DFT results

Calculations on hexagonal Nb4GaC2 [P6_3/mmc] (double counting: fixed, bands: pbesol, kelvin: 600) with PBEsol+DMFT at 600 K with a fixed double counting, paramagnetic yield a paramagnet's gap by DMFT of 0.0 eV, a mass enhancement by DMFT of 1.09, an electronic heat capacity coefficient γ by DMFT, per formula unit of 11.1 mJ/(mol K²), a paramagnet's largest lasting local moment along one axis by DMFT of 0.12 μB and a largest instantaneous local moment along one axis by DMFT of 1.70 μB.

Calculations on monoclinic CaTb3Mn4O12 [Pm] (j: 1.0, double counting: fixed, bands: r2scan, kelvin: 600) with r2SCAN+DMFT at 600 K with J = 1 eV and a fixed double counting, paramagnetic (remark: 4f levels left out; 4f moments left out) yield a paramagnet's gap by DMFT of 0.0 eV, a paramagnet's largest lasting local moment along one axis by DMFT of 3.70 μB and a largest instantaneous local moment along one axis by DMFT of 3.86 μB.

With PBEsol+DMFT at 600 K with a fixed double counting, paramagnetic, we obtain for rhombohedral TaNbC2 [R-3m] a paramagnet's gap by DMFT of 0.0 eV, a mass enhancement by DMFT of 1.04, an electronic heat capacity coefficient γ by DMFT, per formula unit of 3.3 mJ/(mol K²), a largest instantaneous local moment along one axis by DMFT of 1.66 μB and a paramagnet's largest lasting local moment along one axis by DMFT of 0.07 μB.

Calculations on tetragonal MnNb8O7 [P4/mmm] (double counting: following, bands: pbesol, kelvin: 600) with PBEsol+DMFT at 600 K, paramagnetic yield a paramagnet's gap by DMFT of 0.0 eV, a mass enhancement by DMFT of 1.13, an electronic heat capacity coefficient γ by DMFT, per formula unit of 14.0 mJ/(mol K²), a lasting local moment by DMFT of 0.12 μB and an instantaneous local moment by DMFT of 1.86 μB.

Calculations on tetragonal FeSn2Sb [I4_1/acd] (double counting: fixed, bands: r2scan, kelvin: 600) with r2SCAN+DMFT at 600 K with a fixed double counting, paramagnetic yield a paramagnet's gap by DMFT of 0.0 eV, a paramagnet's largest lasting local moment along one axis by DMFT of 1.10 μB and a largest instantaneous local moment along one axis by DMFT of 2.02 μB.

With r2SCAN+DMFT at 600 K with a fixed double counting, paramagnetic, we obtain for B20 MnGe (double counting: fixed, bands: r2scan, kelvin: 600) a paramagnet's gap by DMFT of 0.0 eV, a paramagnet's largest lasting local moment along one axis by DMFT of 1.07 μB and a largest instantaneous local moment along one axis by DMFT of 2.20 μB. In experiments on MnGe (P213), the band gap is 0 eV (a metal, no gap).

Calculations on orthorhombic CoNi3B2 [Fmm2] (double counting: fixed, bands: r2scan, kelvin: 600) with r2SCAN+DMFT at 600 K with a fixed double counting, paramagnetic yield a paramagnet's gap by DMFT of 0.0 eV.

Calculations on Cr3S4-type Co3Se4 (double counting: fixed, bands: r2scan, kelvin: 600) with r2SCAN+DMFT at 600 K with a fixed double counting, paramagnetic yield a paramagnet's gap by DMFT of 0.0 eV, a paramagnet's largest lasting local moment along one axis by DMFT of 0.88 μB and a largest instantaneous local moment along one axis by DMFT of 1.54 μB.

With r2SCAN+DMFT at 600 K with U = 7 eV and a fixed double counting, paramagnetic, we obtain for Ni3Pd5Te [Amm2] (u: 7.0, double counting: fixed, bands: r2scan, kelvin: 600) a paramagnet's gap by DMFT of 0.0 eV, a paramagnet's largest lasting local moment along one axis by DMFT of 0.58 μB and a largest instantaneous local moment along one axis by DMFT of 1.04 μB.

With PBEsol+DMFT at 600 K with a fixed double counting, paramagnetic, we obtain for tetragonal Mn4Hg [I4/m] (double counting: fixed, bands: pbesol, kelvin: 600) a paramagnet's gap by DMFT of 0.0 eV, a paramagnet's largest lasting local moment along one axis by DMFT of 3.57 μB and a largest instantaneous local moment along one axis by DMFT of 3.71 μB.

Calculations on MgCo2Be8Si [P3m1] (double counting: fixed, bands: r2scan, kelvin: 600) with r2SCAN+DMFT at 600 K with a fixed double counting, paramagnetic yield a paramagnet's gap by DMFT of 0.0 eV, a mass enhancement by DMFT of 1.16, an electronic heat capacity coefficient γ by DMFT, per formula unit of 1.0 mJ/(mol K²), a paramagnet's largest lasting local moment along one axis by DMFT of 0.04 μB and a largest instantaneous local moment along one axis by DMFT of 1.28 μB.

With PBEsol+DMFT at 600 K, paramagnetic, we obtain for hexagonal CoNb2N3 [P-62m] (double counting: following, bands: pbesol, kelvin: 600) a paramagnet's gap by DMFT of 0.0 eV, a mass enhancement by DMFT of 2.00, an electronic heat capacity coefficient γ by DMFT, per formula unit of 14.4 mJ/(mol K²), a paramagnet's largest lasting local moment along one axis by DMFT of 0.70 μB and a largest instantaneous local moment along one axis by DMFT of 1.62 μB.

Calculations on NiPd2Ag [P4/mmm] (double counting: fixed, bands: pbesol, kelvin: 600) with PBEsol+DMFT at 600 K with a fixed double counting, paramagnetic yield a paramagnet's gap by DMFT of 0.0 eV, a paramagnet's largest lasting local moment along one axis by DMFT of 0.70 μB and a largest instantaneous local moment along one axis by DMFT of 1.07 μB.

With PBEsol+DMFT at 600 K with a fixed double counting, paramagnetic, we obtain for orthorhombic VCoB3 [Cmcm] a paramagnet's gap by DMFT of 0.0 eV, a mass enhancement by DMFT of 1.30, an electronic heat capacity coefficient γ by DMFT, per formula unit of 5.3 mJ/(mol K²), a largest instantaneous local moment along one axis by DMFT of 1.76 μB and a paramagnet's largest lasting local moment along one axis by DMFT of 0.10 μB.

With PBEsol+DMFT at 600 K with a fixed double counting, paramagnetic, we obtain for orthorhombic LiLaNi [Cmcm] a paramagnet's gap by DMFT of 0.0 eV, a mass enhancement by DMFT of 1.09, an electronic heat capacity coefficient γ by DMFT, per formula unit of 6.6 mJ/(mol K²), a largest instantaneous local moment along one axis by DMFT of 1.01 μB and a paramagnet's largest lasting local moment along one axis by DMFT of 0.05 μB.

With r2SCAN+DMFT at 600 K with a fixed double counting, paramagnetic, we obtain for ZrFe3Co3Ga6 [P-1] a paramagnet's gap by DMFT of 0.0 eV, a largest instantaneous local moment along one axis by DMFT of 2.25 μB and a paramagnet's largest lasting local moment along one axis by DMFT of 1.70 μB.